DFT results

| crystal | space group | experimental value | functional | result |
|---|---|---|---|---|
| LiCa3OsO6 | #167 | - | r2SCAN meta-GGA | calculated E_g (direct) 1.47 eV |
| Zn3O2S | #36 | - | HSE06 hybrid DFT | calculated E_g (direct) 2.79 eV; crystallographic density D_x 5.09 g/cm³; formation energy with respect to competing phases 49 meV/atom |
| Mg2AlSi2N5 | #1 | - | HSE06 hybrid DFT | calculated E_g (direct) 5.43 eV |
| CoAsS | #198 | - | r2SCAN meta-GGA | calculated E_g (direct) 1.41 eV |
| Rb2CeBr4F2 | #12 | - | HSE06 hybrid DFT | calculated E_g (direct) 2.63 eV |
| Sr2OI2 | #72 | - | HSE06 hybrid DFT | calculated E_g (direct) 4.51 eV; calculated E_g (with SOC) 4.13 eV |
| Li2CO3 | #169 | Li2CO3 (C2/c): optical gap 7.5 eV (roughly, between 7.1 and 7.6 eV by the onset's assumed shape, at 295 K, by reflection electron energy loss spectroscopy); Li2CO3 (monoclinic, C2/c): density 2.11 g/cm³ (298 K) | PBE0 | calculated E_g (direct) 8.31 eV; crystallographic density D_x 2.18 g/cm³; formation energy with respect to competing phases 16 meV/atom |
| NiMn4S5 | I4/m | - | HSE06 hybrid DFT | calculated E_g (direct) 2.31 eV |
| Li2ZnSiO4 | #20 | - | HSE06 hybrid DFT | calculated E_g (direct) 5.88 eV |
| TiS2 | #72 | - | HSE06 hybrid DFT | calculated E_g (direct) 2.10 eV |
| K3P4F3 | #10 | - | r2SCAN+rVV10 | calculated E_g (direct) 0.98 eV |
| TiCl3 | #12 | - | r2SCAN+rVV10 | calculated E_g (direct) 0.52 eV |
| CsLa2Br4Cl | I4/mcm | - | HSE06 hybrid DFT | calculated E_g (direct) 0.84 eV |
| KPd2Se3 | P-3m1 | - | HSE06 hybrid DFT | calculated E_g (direct) 1.34 eV |
| Lu3SeSF5 | R3m | - | HSE06 hybrid DFT | calculated E_g (direct) 3.96 eV |
| GaPO4 | #20 | density 3.26 g/cm³ (orthorhombic (pseudotetragonal), metastable modification, X-ray density); GaPO4 (P3121): band gap 7.1 eV | r2SCAN0 | calculated E_g (direct) 7.94 eV; crystallographic density D_x 3.23 g/cm³; formation energy with respect to competing phases 8 meV/atom |
| TlMnO2(OH)·H2O | #5 | - | r2SCAN+U+rVV10 | calculated E_g (direct) 1.95 eV |
| BaGe7P12 | #148 | - | HSE06 hybrid DFT | calculated E_g (direct) 1.74 eV |
| KNaPdAs2 | #63 | - | HSE06 hybrid DFT | calculated E_g (direct) 1.49 eV |
| HfO(OH)Cl | #12 | - | HSE06 hybrid DFT | calculated E_g (direct) 5.96 eV; calculated E_g (with SOC) 5.90 eV; crystallographic density D_x 5.64 g/cm³; formation energy with respect to competing phases 56 meV/atom |
| CuGe2P3 | #9 | CuGe2P3 (E1, F-43m): optical gap 0.9 eV (powder, 300 K, diffuse reflection) | HSE06 hybrid DFT | calculated E_g (direct) 1.09 eV |
| NaSb2 | #12 | - | HSE06 hybrid DFT | calculated E_g (direct) 0.68 eV; calculated E_g (with SOC) 0.25 eV; crystallographic density D_x 4.74 g/cm³; formation energy with respect to competing phases 3 meV/atom |
| MgCr3VS8 | #160 | - | r2SCAN meta-GGA | calculated E_g (direct) 0.80 eV |
| Ra2LaBiO6 | #12 | - | HSE06 hybrid DFT | calculated E_g (direct) 3.90 eV; crystallographic density D_x 8.55 g/cm³ |